DFT results

formula, space group, case, observed, theory, remark, result
CoRuCu10, No. 8, Cm order, -, HSEsol, -, magnetization M 0.27 Bohr magnetons per atom
V6AlSb, Pm-3, -, -, r2SCAN, -, electric field gradient (EFG) Vzz at vanadium nuclei -3.11 ×10²¹ V/m²; asymmetry parameter η of the V EFG tensor 0.03; magnitude of the V quadrupole coupling constant 3.91 MHz; highest V NQR frequency 0.839 MHz; electric field gradient (EFG) Vzz at aluminum nuclei 0.00 ×10²¹ V/m²; electric field gradient (EFG) Vzz at antimony nuclei 0.00 ×10²¹ V/m²
Cu2Ga2TeS3, No. 5, -, -, r2SCAN, -, rms atomic displacement of copper per Cartesian direction at 0 K 0.052 angstrom; rms atomic displacement of gallium per Cartesian direction at 0 K 0.043 angstrom; rms atomic displacement of tellurium per Cartesian direction at 0 K 0.037 angstrom; rms atomic displacement of sulfur per Cartesian direction at 0 K 0.049 angstrom
Zr2NiP2, No. 194, -, -, r2SCAN, -, modulus of rigidity (G) 93.1 GPa; Young's modulus of elasticity 236 GPa; lateral contraction ratio ν 0.27; density 6.27 g/cc; B 165 GPa; universal anisotropy index A^U 0.24
BaCr(PO4)2, No. 12, -, -, r²SCAN+U, -, local magnetic moment on Cr 1.78 Bohr magnetons
Dion–Jacobson CsBa2Nb3O10, -, -, "band gap = 3.25 eV (powder, diffuse reflectance)", HSE06, -, calculated direct band gap 3.20 eV; calculated energy gap including spin-orbit interaction 2.77 eV
Ca4Si2O7F2, P21/c, -, -, r2SCAN, -, "RMS atomic displacement (Ca, a axis, 298 K) 0.081 angstrom; rms vibrational amplitude of Ca in the b direction at 298 K 0.081 angstrom; √⟨u_c²⟩ of Ca at 298 K 0.088 angstrom; RMS atomic displacement (Si, a axis, 298 K) 0.066 angstrom; rms vibrational amplitude of Si in the b direction at 298 K 0.070 angstrom; √⟨u_c²⟩ of Si at 298 K 0.070 angstrom"
BaCaZn, -, "(100) thin film, about 14 Å thick (on the ordered crystal's own axes), with Mg for the outermost Ca", -, LDA, -, work function Φ 1.78 eV
Au6InSn2, No. 12, +2.25% shear strain between [100] and [010], -, PBEsol, -, DOS near EF (about ±0.2 eV) 0.355 states/eV per atom; E_strain 0.836 meV per atom; τ 0.592 GPa
Cd5Hg2STe6, No. 8, -2.4% biaxial strain in the (001) plane, -, PBEsol, -, E_strain 6.619 meV per atom; avg. in-plane stress (+ = tension) -1.317 GPa
alpha-calcium metasilicate, No. 15, "F-for-O substitution, site 8f at 0.15 0.15 0.19, in the growth that favours it most", -, r²SCAN with HSE06 band edges, -, "E_f(q = +1, EF = E_VBM) -3.16 eV; E_f(q = 0, EF = E_VBM) 2.31 eV; E_f(q = -1, EF = E_VBM) 6.81 eV"
In3Ga2AlN6, No. 25, -, -, PET-OMat-S (machine-learned potential), -, minimum optical phonon frequency ω_min at the Γ point (imaginary modes negative) 76.74 cm⁻¹; average lattice thermal conductivity at 300 K 58.35 W m-1 K-1; average κL at 300 K (isotopically pure) 60.46 W m-1 K-1
tetragonal lead titanate, No. 99, "+1.5% uniaxial strain along [110], other dimensions held", -, DD-RSH-CAM, -, calculated energy band gap 3.61 eV
CaAuGaAl, Cmc21, -, -, r2SCAN, -, DOS at EF with SOC 0.27 per eV per atom
Ti4IrCo, No. 123, "(101) facet, 11.5 Å film", -, PBEsol, doubtful: the cell isn't fully relaxed, calculated energy band gap 0.00 eV
Ta6RhSb, No. 200, -, -, r2SCAN, -, calculated energy band gap 0.00 eV
Si(001) covered by TiB2, -, -, -, r2SCAN, -, specific interfacial energy 2.52 J/m^2
CePt2In, No. 194, -, -, r2SCAN, -, local magnetic moment on Ce 0.81 Bohr magnetons
Tb2Ni12P7, P-6, -, -, r2SCAN, -, Ni–P nearest-neighbor distance 2.13 angstrom; Tb–P nearest-neighbor distance 2.86 angstrom
tavorite-type LiMg(SO4)F, -, -, -, r2SCAN, -, 45 component of the elastic stiffness tensor in Voigt notation 5.5 GPa; 46 component of the elastic stiffness tensor in Voigt notation 3.1 GPa; 56 component of the elastic stiffness tensor in Voigt notation -0.6 GPa
YNbO4, P2/c, at 5 GPa, "YNbO4 (C2/c): optical gap = 4.4 eV (at an unstated temperature, from Tauc plots of transmittance, on a single crystal)", HSE06, -, calculated energy band gap 5.01 eV
Rb2NbSeBrCl4, No. 107, -, -, PBEsol, -, V/N 29.1 Å^3/atom
zinc aluminate spinel, -, "S-for-O substitution, 1 in 16", -, PBEsol, -, energy of substitution 4.61 eV
YIrO4, No. 14, -, -, r2SCAN, -, electron effective mass along a direction 2° from [001] 1.1 m₀; effective electron mass in the b direction 5.4 m₀; electron mass in a direction 2° away from the perpendicular to the b–c plane 23 m₀